DFT results

[r²SCAN] Nb3WMo3 in Fmm2, uniaxially strained by -2.25% along [010]: cell volume per atom = 16 A^3/atom
[r2SCAN+rVV10] K2Te2 in Pbam: cell volume per atom = 35 A^3/atom; vs experiment: K2Te2 (P63/mmc): volume 42.70 Å³/atom (diffraction)
[rVV10] C6H2Ga2Cl2O4 in P-1, uniaxially strained by -0.8% along [100]: cell volume per atom = 13 A^3/atom
[r²SCAN] titanite-type CaAlTaO5: cell volume per atom = 13 A^3/atom; vs experiment: CaAlTaO5 (P21/c): volume 12.47 Å³/atom (170 K, diffraction)
[HISS] Cu2ZnPbSe4 in I-4, P = 4 GPa: cell volume per atom = 22 A^3/atom
[r²SCAN] CsMgF3 in Pm-3m: cell volume per atom = 15 A^3/atom
[r2SCAN+D3(BJ)] In3GaTe4 in P3m1: cell volume per atom = 35 A^3/atom
[r²SCAN] Sc2PtSi2 in P4/mbm: cell volume per atom = 17 A^3/atom